First-principles data

Compound & Symmetry & Case & Method & Remark & Result & measured \\
\hline
AsCoTe & Pbca & - & r2SCAN meta-GGA & - & net magnetization 0.0 μB per atom & - \\
H$_{6}$NaRbSi$_{2}$ & R$\bar{3}$ & - & r2SCAN meta-GGA & - & heat of formation -0.1 eV per atom & - \\
TiTaAl2 & I4/mmm & - & r2SCAN meta-GGA & - & bulk resistivity at room temperature 16 uOhm cm & - \\
hexagonal Rb3Sb & P63/mmc & - & r2SCAN+rVV10 & - & mean atomic volume 48 Å3/atom & - \\
ZnSiN2 & R-3m & - & DFT (PBEsol) & - & lowest q = 0 optical phonon frequency ν$_{opt}$ (minus sign if imaginary) 96.41 cm⁻¹; mean clamped-ion dielectric constant 6.742; directionally averaged long-wavelength refractive index 2.597; optical birefringence (extraordinary minus ordinary) 0.157 & ZnSiN2 (Pna21): refractive index 2.179 (film, at 676.4 nm, in the basal plane, TE min guided mode, assumed to be n_x) \\
Cr$_{2}$NiS$_{2}$Se$_{2}$ & Imma & - & r2SCAN meta-GGA & - & heat of formation -0.8 eV per atom & - \\
α-H$_{2}$Mg & - & - & SCAN & - & calculated band gap 4.3 eV & - \\
sodium yttrium oxide (NaYO$_{2}$) & R$\bar{3}$m & - & PET-OMAD-S (machine-learned potential) & - & mean atomic volume 14 Å3/atom & NaYO2 (C2/c): volume 13.62 Å³/atom (diffraction) \\
spinel Fe$_{2}$MnO$_{4}$ & - & start: r²SCAN & G0W0@r2SCAN & - & splitting between majority- and minority-spin conduction band minima in r²SCAN-based G0W0 2.12 eV; valence band edge spin splitting (G0W0 on r2SCAN) 0.58 eV & - \\
ClCrSe & Pmmn & - & HSE06 hybrid DFT & - & calculated band gap 1.1 eV & - \\
manganese iron nickel arsenide (Mn$_{2}$Fe$_{3}$NiAs$_{2}$) & Amm2 & - & r2SCAN meta-GGA & the magnetic order is undecided & net magnetization 1.1 μB per atom & - \\
titanium niobium nitride (Ti$_{4}$NbN$_{5}$) & R$\bar{3}$m & - & r2SCAN meta-GGA & - & net magnetization 0.0 μB per atom & - \\
YTeCl & P4/nmm & gap: HSE06, wavelength: 589, thickness: 500 & an independent-particle absorption spectrum (r2SCAN, shifted to HSE06's gap) & - & calculated offset of the absorption edge above E$_{g}$ 0.32 eV; n(589 nm) 3.17; Δn at 589 nm 0.298 & - \\
barium cobalt sulfide (BaCoS$_{2}$) & I$\bar{4}$2d & - & r2SCAN meta-GGA & - & ρ$_{calc}$ 4.55 g/cc; crystal binding energy relative to isolated atoms 4.55 eV per atom & - \\
iridium gallium germanide (IrGaGe) & Cm & - & PBEsol with the coupling to phonons & - & electronic specific heat coefficient γ 4.20 mJ/(mol K²) & - \\
B$_{3}$Be$_{5}$Si & Imm2 & - & DFT (PBE) & - & heat of formation -0.1 eV per atom & - \\